DFT results

Formula  Space group  System  expt.  Method  Result
Pd2PtCdPb2  Cmmm  ISPIN = 1  -  r²SCAN  E_f -0.27 eV/atom
β-SrCN2  -  -  -  r2SCAN+rVV10  conduction-band density of states effective mass 0.58 mₑ; m*_e along the lightest axis 0.52 mₑ; effective electron mass m_n* in the direction of largest mass 0.76 mₑ; CB to CB+1 separation ΔE at the CBM k-point 3.43 eV; DOS effective mass m_d* for holes 2.27 mₑ; smallest principal effective mass of holes 0.63 mₑ
Sr4FeO5  Pmmm  -  -  r2SCAN+U+rVV10  crystal density 5.11 g/cm3; energy above the lowest-energy combination of other phases 22 meV/atom
Zn2NBr  Pnma  -  -  PBE  E_f -0.37 eV/atom
TiCuIrAl  F-43m  -  -  PBEsol  elastic constant C44 108.8 GPa; Poisson's ratio (Voigt–Reuss–Hill average) 0.363
GaBPSb  P3m1  -  -  PBEsol  elastic constant C13 26.72 GPa; elastic constant C33 236.6 GPa; elastic constant C44 47.68 GPa; Poisson's ratio (Voigt–Reuss–Hill average) 0.212; empirically predicted hardness H_V 9.888 GPa; longitudinal acoustic velocity (polycrystalline average) 5.919 km/s
CaCu2  Imma  -  -  r²SCAN  crystal density 5.09 g/cm3; energy above the lowest-energy combination of other phases 21 meV/atom; E_coh per atom 3.38 eV/atom; DOS(E_F) 0.36 per eV per atom
Na2CuPS4  I-42m  -  -  r2SCAN+rVV10  crystal density 2.96 g/cm3; energy above the lowest-energy combination of other phases 79 meV/atom; E_coh per atom 3.53 eV/atom
RbBF4  I41/amd  -  RbBF4 (Pnma): volume = 15.61 Å³/atom (diffraction)  r²SCAN  cell volume per atom 14.8 Å3/atom
Li6Zr2O7  C2/c  -  -  r²SCAN  electron effective mass m* 1.01 mₑ
K2Te3  Immm  -  -  r2SCAN with spin-orbit coupling  energy gap from the r2SCAN meta-GGA with spin-orbit interaction 0.82 eV
KNa2CuO2  Pnnm  -  -  r²SCAN  cell volume per atom 16.2 Å3/atom
calcite LuBO3  R-3c  -  -  PBEsol  frequency of the lowest Γ-point optical mode (negative values denote imaginary frequencies) 97.51 1/cm; lattice thermal conductivity at 300 K, averaged over x, y and z 7.819 W/m·K; phonon thermal conductivity perpendicular to the c-axis at 300 K 7.690 W/m·K; lattice thermal conductivity κ_L along c at 300 K 8.076 W/m·K; average lattice thermal conductivity of the isotopically pure crystal at 300 K 7.929 W/m·K
Mg2GaTaO6  R3  -  -  DD-r2SCANH with spin-orbit coupling  difference between the lowest direct and fundamental band gaps (E_dir − E_g) in DD-r2SCANH 0.05 eV
CsBi2F7  Fm-3m  -  -  r²SCAN  crystal density 6.05 g/cm3; energy above the lowest-energy combination of other phases 344 meV/atom; E_coh per atom 3.49 eV/atom
YBO3  R-3c  temperature: 1200  -  PET-MAD corrected by r2SCAN, by classical dynamics at 300 K  linear thermal expansion coefficient at 300 K from molecular dynamics with a DFT-corrected potential 3.9 10⁻⁶/K